Calculated properties

LaMg2Pd4Al (No. 166); r2SCAN; mean Bader basin volume (La): 23.5 Å³; mean Bader basin volume (Mg): 6.0 Å³; mean Bader basin volume (Pd): 26.2 Å³; mean Bader basin volume (Al): 7.5 Å³
BaMgAg2Si (I-4m2); N12; volume: 22.9 Å³/atom
La2RhAg2 (No. 12); r2SCAN; states at the Fermi level per eV per atom of its element (La 5d): 0.80; states at the Fermi level per eV per atom of its element (La 4f): 0.070; states at the Fermi level per eV per atom of its element (Rh 4d): 0.25; states at the Fermi level per eV per atom of its element (Ag 4d): 0.037
Sr2HfO4 (I41/acd); r2SCAN; mean Bader charge (Sr): 1.59 e; mean Bader charge (Hf): 2.66 e; mean Bader charge (O): -1.46 e
TiNbAu (No. 129); PBEsol; density of states within about 0.2 eV of the Fermi level: 0.909 states/eV per atom; shear modulus (Hill average): 56.63 GPa; Young's modulus (Hill average): 152.7 GPa; elastic constant C11: 225.0 GPa; elastic constant C12: 127.6 GPa; elastic constant C13: 139.1 GPa
MgScVO4 (No. 12); r²SCAN+U; nearest neighbours (Mg–O): 1.97 Å; nearest neighbours (V–O): 2.04 Å; nearest neighbours (Sc–O): 2.08 Å
Ti2O3 (No. 71); r²SCAN+U; formation energy: -3.15 eV/atom [experiment: Ti2O3 (R-3c): formation enthalpy = -1518 kJ/mol (298 K)]
Ag2HgGeTe4 (Pmn21); PBEsol; reflectance at 589 nm: 38.26 %; refractive index at 589 nm: 3.778; extinction coefficient at 589 nm: 1.283; refractive index at 193 nm: 1.353; extinction coefficient at 193 nm: 1.971
CaY2ZrAs4 (No. 10); r2SCAN; calculated band gap: 0.00 eV
Nb3AsTe3 (No. 176); PBEsol with spin–orbit coupling; highest phonon energy: 34 meV
ZnSeO3·H2O (No. 14); r²SCAN+rVV10; vibrational free energy (50 K): 128 meV/atom; vibrational free energy (100 K): 126 meV/atom; vibrational free energy (200 K): 117 meV/atom; vibrational free energy (298 K): 102 meV/atom; vibrational free energy (600 K): 24 meV/atom; vibrational free energy (1000 K): -128 meV/atom
GaAs, As vacancy defect adjacent to Ga-site Zn; r2SCAN (remark: the host may rearrange around Zn_Ga–v_As(-2)); metastable transition level above valence band (-1/-2): 0.88 eV
TeSe2 (No. 4); HSE06 with spin–orbit coupling; undoped carriers of each sign (600 K): 3.3e+14 per cm³; undoped carriers of each sign (900 K): 4.5e+16 per cm³
chalcopyrite In0.5Ga0.5Sb, n-type carriers; HSE06 with spin–orbit coupling; highest power factor over relaxation time (300 K): 8.3 ×10¹⁰ W/(m K² s); highest power factor over relaxation time (600 K): 27 ×10¹⁰ W/(m K² s); highest power factor over relaxation time (900 K): 52 ×10¹⁰ W/(m K² s)
hexagonal FeGe, -3% uniaxial strain along [0001]; r2SCAN; lattice constant a: 5.009 Å; lattice constant c: 3.988 Å; density: 7.385 g/cm³; mean distance to the nearest neighbour: 2.470 Å; shortest distance from Fe to its first shell of neighbours: 2.463 Å; longest distance from Fe to its first shell of neighbours: 2.505 Å [experiment: FeGe (B35 (CoSn-type) kagome, above CDW transition, P6/mmm): a = 4.983, c = 4.049 Å (single crystal, 150 K, synchrotron single-crystal XRD)]
XeC2O4F2 (No. 12), -3% biaxial strain in the (100) plane; HSE06+D3(BJ); calculated band gap: 5.46 eV